Formula; Space group; Case; measured; Method; Remark; Result
amorphous Fe-B-P-Co (8 at.% B, 7 at.% P and 6 at.% Co, balance Fe); -; -; -; r2SCAN; a learned potential made the glass; "vibrational entropy at 300 K 3.28 k_B per atom; zero-point vibrational energy 42.4 meV/atom"
ordered Mg0.75Hg0.25Se; P-43m, #215; -; -; r2SCAN+rVV10; -; "vibrational contribution to the entropy at 50 K 12.8 J/(mol K); vibrational contribution to the entropy at 100 K 29.4 J/(mol K); vibrational contribution to the entropy at 200 K 55.4 J/(mol K); vibrational contribution to the entropy at 298 K 73.4 J/(mol K); vibrational contribution to the entropy at 600 K 106.8 J/(mol K); vibrational contribution to the entropy at 1000 K 132.0 J/(mol K)"
BaNdCo2O5; P4/mmm; -; -; r2SCAN+U; -; "energy above the ground-state hull 15 meV/atom; Fermi-level density of states 0.11 per eV per atom; bare Sommerfeld coefficient 2.34 mJ/(mol K²); density 6.74 g/cm³; total moment (4f moments not included) 0.00 μB per formula unit"
TcO2F; Imma, #74; -; -; r2SCAN; -; "energy above the ground-state hull 0.0 meV/atom; atomisation energy per atom 5.03 eV/atom; Fermi-level density of states 0.44 per eV per atom; bare Sommerfeld coefficient 4.12 mJ/(mol K²); density 4.49 g/cm³"
NbSn3S5Se3; Cm, #8; -; -; PBEsol+DMFT; -; electronic specific-heat coefficient γ 17.35 mJ/(mol K²)
NiPt2F11; Ibam, #72; -; -; r2SCAN+U+rVV10; -; "energy above the ground-state hull 161 meV/atom; Fermi-level density of states 0.64 per eV per atom; bare Sommerfeld coefficient 21.1 mJ/(mol K²); density 5.99 g/cm³; formation energy per atom including spin-orbit coupling -1.490 eV/atom"
Ba2PtAu; Fm-3m, #225; -; -; r2SCAN; -; "energy above the ground-state hull 43 meV/atom; atomisation energy per atom 4.09 eV/atom; Fermi-level density of states 0.47 per eV per atom; bare Sommerfeld coefficient 4.40 mJ/(mol K²); density 9.35 g/cm³; formation energy per atom including spin-orbit coupling -0.750 eV/atom"
Hf2Mo; I4/mmm, #139; -; -; r2SCAN; -; "energy above the ground-state hull 87 meV/atom; atomisation energy per atom 6.11 eV/atom; Fermi-level density of states 1.09 per eV per atom; bare Sommerfeld coefficient 7.71 mJ/(mol K²); density 12.61 g/cm³; formation energy per atom including spin-orbit coupling 0.000 eV/atom"
WAg2Ni2; C2/m, #12; (001)-plane biaxial strain: -2%; -; PBEsol+DMFT; -; electronic specific-heat coefficient γ 2.775 mJ/(mol K²)
Y3Co2In3; C2/m, #12; -; -; r2SCAN; -; "energy above the ground-state hull 92 meV/atom; atomisation energy per atom 4.00 eV/atom; Fermi-level density of states 0.48 per eV per atom; bare Sommerfeld coefficient 9.04 mJ/(mol K²); density 6.65 g/cm³"
Ca2Ir2Si2B; C2/m; -; -; r2SCAN, quasi-harmonic to first order, at constant pressure, with the electrons' part, if any; -; heat capacity at constant pressure at 300 K (r2SCAN) 152.6 J/(mol K)
BaAgCd2; Cmcm, #63; -; -; r2SCAN; -; "energy above the ground-state hull 0.0 meV/atom; atomisation energy per atom 2.08 eV/atom; Fermi-level density of states 0.43 per eV per atom; bare Sommerfeld coefficient 4.08 mJ/(mol K²); density 7.09 g/cm³"
ErNi4B; P6/mmm, #191; -; -; r2SCAN; -; "energy above the ground-state hull 0.0 meV/atom; Fermi-level density of states 0.37 per eV per atom; bare Sommerfeld coefficient 5.28 mJ/(mol K²); density 9.57 g/cm³"
Ag6CoF12; P-1, #2; -; -; r2SCAN+U; -; "energy above the ground-state hull 3 meV/atom; Fermi-level density of states 0.36 per eV per atom; bare Sommerfeld coefficient 16.3 mJ/(mol K²); density 5.70 g/cm³"
WCo2Ni; I4/mmm, #139; -; -; r2SCAN; -; "energy above the ground-state hull 126 meV/atom; atomisation energy per atom 5.41 eV/atom; Fermi-level density of states 0.67 per eV per atom; bare Sommerfeld coefficient 6.36 mJ/(mol K²); density 12.81 g/cm³; formation energy per atom including spin-orbit coupling 0.110 eV/atom"
TiCoNi2Ge2; P4mm, #99; same cell size and shape as TiPdNi2Ge2; -; PBEsol+DMFT; -; electronic specific-heat coefficient γ 38.076 mJ/(mol K²)
LuY3O6; C2, #5; -; -; r2SCAN; -; "constant-volume heat capacity (Cv, 50 K) 27 J/(mol K); constant-volume heat capacity (Cv, 100 K) 81 J/(mol K); constant-volume heat capacity (Cv, 200 K) 163 J/(mol K); constant-volume heat capacity (Cv, 298 K) 201 J/(mol K); constant-volume heat capacity (Cv, 600 K) 235 J/(mol K); constant-volume heat capacity (Cv, 1000 K) 244 J/(mol K)"
BaMg4Sn3; P4/mmm, #123; -; -; r2SCAN; -; "energy above the ground-state hull 0.0 meV/atom; atomisation energy per atom 2.80 eV/atom; Fermi-level density of states 0.10 per eV per atom; bare Sommerfeld coefficient 1.84 mJ/(mol K²); density 4.37 g/cm³; formation energy per atom including spin-orbit coupling -0.466 eV/atom"
Ti4WMn5; P4/mmm; -; -; r2SCAN; -; "atomisation energy per atom 4.37 eV/atom; Fermi-level density of states 0.60 per eV per atom; bare Sommerfeld coefficient 14.2 mJ/(mol K²); density 8.06 g/cm³; formation energy per atom including spin-orbit coupling -0.088 eV/atom"
Pd3Sn; P6_3/mmc, #194; -; -; PBEsol+DMFT; -; electronic specific-heat coefficient γ 3.276 mJ/(mol K²)
RbCaAu2As2; P-3m1, #164; -; -; r2SCAN, harmonic, at constant volume; -; harmonic heat capacity at 298 K by r2SCAN 145.2 J/(mol K)
amorphous Hf54Si27Zr19 oxide; -; -; -; r2SCAN+rVV10; a learned potential made the glass; "vibrational entropy at 300 K 2.24 k_B per atom; zero-point vibrational energy 77.3 meV/atom"
YHf2F11; Ibam, #72; -; -; r2SCAN; -; "constant-volume heat capacity (Cv, 50 K) 59 J/(mol K); constant-volume heat capacity (Cv, 100 K) 146 J/(mol K); constant-volume heat capacity (Cv, 200 K) 249 J/(mol K); constant-volume heat capacity (Cv, 298 K) 293 J/(mol K); constant-volume heat capacity (Cv, 600 K) 333 J/(mol K); constant-volume heat capacity (Cv, 1000 K) 343 J/(mol K)"
NH4LiPO3F; P21/c; -; -; r2SCAN+rVV10; -; "vibrational contribution to the entropy at 50 K 11 J/(mol K); vibrational contribution to the entropy at 100 K 37 J/(mol K); vibrational contribution to the entropy at 200 K 94 J/(mol K); vibrational contribution to the entropy at 298 K 143 J/(mol K); vibrational contribution to the entropy at 600 K 260 J/(mol K); vibrational contribution to the entropy at 1000 K 366 J/(mol K)"
Hf6MnAs2; P-62m, #189; -; -; PBEsol+DMFT; -; electronic specific-heat coefficient γ 35.280 mJ/(mol K²)
orthorhombic palladium diselenide (PdSe2); -; -; volume = 21.20 Å³/atom (diffraction), density = 6.77 g/cm³ (distorted pyrite-type orthorhombic); r2SCAN+rVV10; -; "average atomic volume at 300 K 21.76 A^3/atom; crystal density (300 K) 6.73 g/cm³; isobaric heat capacity at 300 K 71.1 J/(mol K); heat capacity per unit mass at 300 K 0.269 J/(g K)"
Sc3Ni4Sn2; P-3m1, #164; -; -; r2SCAN; -; "energy above the ground-state hull 84 meV/atom; atomisation energy per atom 4.65 eV/atom; Fermi-level density of states 0.65 per eV per atom; bare Sommerfeld coefficient 13.77 mJ/(mol K²); density 7.12 g/cm³; formation energy per atom including spin-orbit coupling -0.517 eV/atom"
BaSnSb2; I4/mcm, #140; -; -; r2SCAN+rVV10, harmonic, at constant volume; -; harmonic heat capacity at 298 K by r2SCAN 97.6 J/(mol K)
Y3Se2S2; C2/m, #12; -; -; r2SCAN, harmonic; -; "ω_upper/ω_lower of the lowest phonon gap (r2SCAN, 1 if none) 1.1; E_ZPE (r2SCAN) 31.8 meV/atom; entropy of lattice vibrations at 298 K at the r2SCAN level 230.3 J/(mol K)"
C15 TaV2; Fd-3m; -; -; r2SCAN; -; "vibrational contribution to the entropy at 50 K 6.6 J/(mol K); vibrational contribution to the entropy at 100 K 26.7 J/(mol K); vibrational contribution to the entropy at 200 K 64.5 J/(mol K); vibrational contribution to the entropy at 298 K 91.2 J/(mol K); vibrational contribution to the entropy at 600 K 141.3 J/(mol K); vibrational contribution to the entropy at 1000 K 179.1 J/(mol K)"
NiIn2; Fm-3m, #225; same cell size and shape as AuIn2; -; PBEsol+DMFT; -; electronic specific-heat coefficient γ 5.064 mJ/(mol K²)
chromium monophosphide (CrP); Pnma, #62; -; -; r2SCAN; -; "constant-volume heat capacity (Cv, 50 K) 4.0 J/(mol K); constant-volume heat capacity (Cv, 100 K) 18.2 J/(mol K); constant-volume heat capacity (Cv, 200 K) 36.4 J/(mol K); constant-volume heat capacity (Cv, 298 K) 43.0 J/(mol K); constant-volume heat capacity (Cv, 600 K) 48.0 J/(mol K); constant-volume heat capacity (Cv, 1000 K) 49.2 J/(mol K)"